Within DFT (r2SCAN), BeZnGe2As4 (I-42m) is found to have a mean phonon frequency (Be) of 487 cm-1, a mean phonon frequency (Zn) of 162 cm-1, a mean phonon frequency (Ge) of 190 cm-1 and a mean phonon frequency (As) of 182 cm-1.
Within DFT (r2SCAN), KNaTeO3·3H2O (P31c) is found to have a mean phonon frequency (K) of 118 cm-1, a mean phonon frequency (Na) of 184 cm-1, a mean phonon frequency (H) of 1694 cm-1, a mean phonon frequency (Te) of 173 cm-1 and a mean phonon frequency (O) of 370 cm-1.
KAgF3 (Pnma) was studied in DFT (r2SCAN), where its mean phonon frequency (K) equals 114 cm-1, its mean phonon frequency (Ag) equals 157 cm-1 and its mean phonon frequency (F) equals 220 cm-1.
Within DFT (r2SCAN), MnCo4Ga5 (P4/mmm) is found to have a mean phonon frequency (Mn) of 182 cm-1, a mean phonon frequency (Co) of 193 cm-1 and a mean phonon frequency (Ga) of 185 cm-1.
MgB4O7 (Cmcm) was studied in DFT (r2SCAN), where its mean phonon frequency (Mg) equals 324 cm-1, its mean phonon frequency (B) equals 847 cm-1 and its mean phonon frequency (O) equals 618 cm-1.
TaMnCoAl (F-43m) was studied in DFT (r2SCAN), where its mean phonon frequency (Ta) equals 154 cm-1, its mean phonon frequency (Mn) equals 270 cm-1, its mean phonon frequency (Co) equals 235 cm-1 and its mean phonon frequency (Al) equals 329 cm-1.
Within r2SCAN+U, NiTaO4 (P2/c) is found to have a mean phonon frequency (Ni) of 290 cm-1, a mean phonon frequency (Ta) of 160 cm-1 and a mean phonon frequency (O) of 455 cm-1.
Within DFT (r2SCAN), Nd4Cu2O7 (C2/m) is found to have a mean phonon frequency (Nd) of 142 cm-1, a mean phonon frequency (Cu) of 164 cm-1 and a mean phonon frequency (O) of 382 cm-1.
wurtzite CdSe was studied in r2SCAN+rVV10, where its mean phonon frequency (Cd) equals 99 cm-1 and its mean phonon frequency (Se) equals 148 cm-1.
Within DFT (r2SCAN), Be2Sn2AsP3 (C2) is found to have a mean phonon frequency (Be) of 475 cm-1, a mean phonon frequency (Sn) of 142 cm-1, a mean phonon frequency (As) of 180 cm-1 and a mean phonon frequency (P) of 296 cm-1.
Within r2SCAN+U, ZrTaVO6 (P42nm) is found to have a mean phonon frequency (Zr) of 209 cm-1, a mean phonon frequency (Ta) of 163 cm-1, a mean phonon frequency (V) of 283 cm-1 and a mean phonon frequency (O) of 433 cm-1.
CoRuF6 (R-3) was studied in r2SCAN+U, where its mean phonon frequency (Co) equals 212 cm-1, its mean phonon frequency (Ru) equals 274 cm-1 and its mean phonon frequency (F) equals 312 cm-1.
C3H9AlCl3P (P21/m) was studied in r2SCAN+rVV10, where its mean phonon frequency (Al) equals 364 cm-1, its mean phonon frequency (C) equals 673 cm-1, its mean phonon frequency (P) equals 419 cm-1, its mean phonon frequency (H) equals 1589 cm-1 and its mean phonon frequency (Cl) equals 155 cm-1.
In the lab, NaCu3Ru4O12 (Im-3) shows a Debye temperature of 529 K (polycrystal, calorimetric, T³ term of the heat capacity). Within DFT (r2SCAN), NaCu3Ru4O12 (Im-3) is found to have a mean phonon frequency of 360 cm-1, a Debye temperature of the mean phonon frequency of 691 K, a widest phonon gap of 63 cm-1, a zero point energy of 67.0 meV/atom and an isochoric specific heat at 298 K of 0.471 J/(g K).
Ba4Ir3O10 (P21/c) was studied in DFT (r2SCAN), where its mean phonon frequency equals 286 cm-1, its Debye temperature of the mean phonon frequency equals 548 K, its widest phonon gap equals 38 cm-1, its zero point energy equals 53.2 meV/atom and its isochoric specific heat at 298 K equals 0.272 J/(g K).
Within DFT (r2SCAN), IrAsSe (Pca21) is found to have a mean phonon frequency (Ir) of 157 cm-1, a mean phonon frequency (As) of 232 cm-1 and a mean phonon frequency (Se) of 213 cm-1.
Within DFT (r2SCAN), NiIr2 (Immm) is found to have a mean phonon frequency (Ni) of 200 cm-1 and a mean phonon frequency (Ir) of 146 cm-1.
In2CrTiF8 (P-1) was studied in r2SCAN+U+rVV10, where its mean phonon frequency (In) equals 69 cm-1, its mean phonon frequency (Cr) equals 335 cm-1, its mean phonon frequency (Ti) equals 310 cm-1 and its mean phonon frequency (F) equals 279 cm-1.
Within DFT (r2SCAN), La4CuO7 (C2/m) is found to have a mean phonon frequency (La) of 139 cm-1, a mean phonon frequency (Cu) of 214 cm-1 and a mean phonon frequency (O) of 348 cm-1.
Within DFT (r2SCAN), La2CuRhO6 (R-3) is found to have a mean phonon frequency (La) of 121 cm-1, a mean phonon frequency (Cu) of 226 cm-1, a mean phonon frequency (Rh) of 240 cm-1 and a mean phonon frequency (O) of 364 cm-1.
Within DFT (r2SCAN), lead-tin yellow type I (Pb2SnO4) (P42/mbc) is found to have a mean phonon frequency (Pb) of 92 cm-1, a mean phonon frequency (Sn) of 204 cm-1 and a mean phonon frequency (O) of 401 cm-1.
Within r2SCAN+rVV10, Ag3TaS4 (P-43m) is found to have a mean phonon frequency (Ag) of 83 cm-1, a mean phonon frequency (Ta) of 151 cm-1 and a mean phonon frequency (S) of 267 cm-1.
Within DFT (r2SCAN), Cr4GeSe8 (F-43m) is found to have a mean phonon frequency of 173 cm-1, a Debye temperature of the mean phonon frequency of 333 K, a widest phonon gap of 33 cm-1, a zero point energy of 32.3 meV/atom and an isochoric specific heat at 298 K of 0.333 J/(g K).
AgAlSnTe4 (I-4) was studied in r2SCAN+rVV10, where its mean phonon frequency (Ag) equals 79 cm-1, its mean phonon frequency (Al) equals 274 cm-1, its mean phonon frequency (Sn) equals 131 cm-1 and its mean phonon frequency (Te) equals 101 cm-1.
Within DFT (r2SCAN), NaBiCu2F8 (I422) is found to have a mean phonon frequency (Na) of 176 cm-1, a mean phonon frequency (Bi) of 110 cm-1, a mean phonon frequency (Cu) of 213 cm-1 and a mean phonon frequency (F) of 275 cm-1.
Mg2SnSiN4 (I-42m) was studied in DFT (r2SCAN), where its mean phonon frequency (Mg) equals 352 cm-1, its mean phonon frequency (Sn) equals 187 cm-1, its mean phonon frequency (Si) equals 501 cm-1 and its mean phonon frequency (N) equals 575 cm-1.
HfSeS (P3m1) was studied in r2SCAN+rVV10, where its mean phonon frequency (Hf) equals 111 cm-1, its mean phonon frequency (Se) equals 160 cm-1 and its mean phonon frequency (S) equals 260 cm-1.
Ta3W (P4/mmm) was studied in DFT (r2SCAN), where its mean phonon frequency (Ta) equals 132 cm-1 and its mean phonon frequency (W) equals 132 cm-1.
Ni3Ga7 (Im-3m) was studied in DFT (r2SCAN), where its mean phonon frequency (Ni) equals 201 cm-1 and its mean phonon frequency (Ga) equals 140 cm-1.
Cd4ZnS5 (R3m) was studied in DFT (r2SCAN), where its mean phonon frequency (Cd) equals 101 cm-1, its mean phonon frequency (Zn) equals 128 cm-1 and its mean phonon frequency (S) equals 251 cm-1.
CuMgCoF6 (C2/c) was studied in r2SCAN+U, where its mean phonon frequency (Cu) equals 201 cm-1, its mean phonon frequency (Mg) equals 345 cm-1, its mean phonon frequency (Co) equals 222 cm-1 and its mean phonon frequency (F) equals 301 cm-1.
BaHf(BO3)2 (R-3c) was studied in DFT (r2SCAN), where its mean phonon frequency (Ba) equals 89 cm-1, its mean phonon frequency (Hf) equals 159 cm-1, its mean phonon frequency (B) equals 907 cm-1 and its mean phonon frequency (O) equals 484 cm-1.